DFT results

Pb2Hg (I4/mmm); DFT (r2SCAN); enthalpy of formation 0.0 eV per atom [experiment: Pb2Hg (phase not stated): formation enthalpy 0.05 kcal/mol, or 0.00072 eV/atom]
Cu2Gd2As3O (P4/nmm); r²SCAN+rVV10; cell volume per atom 18 Å³ per atom
Na2Ge3P3 (C2/m); hybrid DFT (HSE06); calculated VBM–CBM gap 1.7 eV
HfTi2N3Br3 (P21/m); DFT (PBE); total magnetic moment per atom 0.0 Bohr magnetons per atom
AgLiTe (Pnma); DFT (r2SCAN); crystal density 5.91 g cm⁻³; energy above the convex hull of competing phases 30 meV atom⁻¹; E_coh 2.86 eV per atom
Al3GaIn2N6 (P31c); hybrid DFT (HSE06) (remark: doubtful: it includes the strain energy of another functional's geometry); total energy with respect to the P31m configuration with 67% unlike-atom pairs 9.477 meV atom⁻¹
C15 ZrV2 (Fd-3m); PET-MAD-S 1.6 (machine-learned potential); cell volume per atom 17 Å³ per atom [experiment: volume 17.09 Å³/atom (diffraction)]
CuAc2CsS4 (Cmcm); DFT (r2SCAN); crystal density 5.48 g cm⁻³; energy above the convex hull of competing phases -2 meV atom⁻¹; E_coh 4.86 eV per atom
TiAlCsO4 (I-4); r²SCAN+rVV10; enthalpy of formation -3.1 eV per atom
La4Ti3O12 (R-3); DFT (PBE); enthalpy of formation -3.3 eV per atom
SnVRh2 (I4/mmm); DFT (r2SCAN); calculated VBM–CBM gap 0.0 eV
B2 AlCo; DFT (PBE); a-axis lattice constant 2.852 Å; crystal density 6.150 g cm⁻³; average nearest-neighbor distance 2.470 Å; shortest Al–neighbor distance in the first coordination shell 2.470 Å; maximum distance from Al to its first-shell neighbors 2.470 Å [experiment: a = 2.86 Å (CsCl type), density 6.1 g/cm³]
Ta2AsP (Pc); PET-OMAD-S (machine-learned potential); enthalpy of formation -0.8 eV per atom
AlTi2C MAX phase (P63/mmc), (0001) plane strained biaxially by -0.75%; WC; density of states N(E) averaged over approximately EF ± 0.2 eV 0.351 states/eV per atom
BeSr2Si2O7 (P-421m); r²SCAN, at 300 K with vibrations; vibrationally corrected r²SCAN volume at 300 K 12.66 Å³ per atom
VO2 (Pna21); r²SCAN+U; maximum local magnetic moment 0.83 μ_B; Js 0.35 T; energy advantage of parallel spin alignment over the best alternative arrangement 16 meV per magnetic atom